crystal  symmetry  system  functional  result  measured
GaSc₂N₃  No. 164  -  PET-OMAD-S (machine-learned potential)  mean atomic volume 10.6 Å3/atom  -
Ta₃MgH₄  No. 10  -  r²SCAN  net magnetization 0.00 μB/atom  -
rubidium metaarsenite (RbAsO₂)  No. 82  -  GGA-PBEsol  formation energy from the elements -1.52 eV/atom  -
NiBeF₆  No. 148  -  r2SCAN, harmonic  r2SCAN-calculated lowest optical vibrational frequency at Γ (minus sign for imaginary modes) 169 1/cm; highest q = 0 phonon frequency from the analytic part of the r2SCAN dynamical matrix 643 1/cm; min. cell-doubling phonon freq. (r2SCAN, imaginary as negative) 125 1/cm; largest imaginary phonon frequency (r2SCAN, given as negative, 0 if none) 0 1/cm; phonon cutoff frequency from r2SCAN 711 1/cm; r2SCAN phonon frequency averaged over all modes 360 1/cm  -
yuanjiangite (SnAu)  -  -  anisotropic Eliashberg theory in PBEsol  superconducting critical temperature Tc (anisotropic Migdal–Eliashberg) 0.5 K  superconducting temperature 1.25 K (B8_1)
indium digermanate (In₂Ge₂O₇)  No. 227  -  r2SCAN+rVV10  mean atomic volume 10.4 Å3/atom  In2Ge2O7 (C2/m): volume 12.73 Å³/atom (300 K, diffraction)
MnCaO₂  No. 166  double counting: following, kelvin: 600  PBEsol+DMFT at 600 K  magnetic-ion contribution to the states at the poorer edge of the DMFT gap (0 if there is no gap or a wide band sets it) 0.0 %; average long-lived magnetic moment of the Mn atoms from DMFT 4.9 Bohr magnetons  -
Hf₂LiAsS₃  No. 2  -  r²SCAN  mean atomic volume 21.4 Å3/atom  -